Simulation summary

1. tetragonal SrMnBi₂ (I4/mmm): r2SCAN+rVV10 largest on-site spin moment (sphere-integrated) 4.27 μ_B; vs experiment: ordered moment 3.75 μB (for Mn, at 10 K, by neutron diffraction, on a single crystal)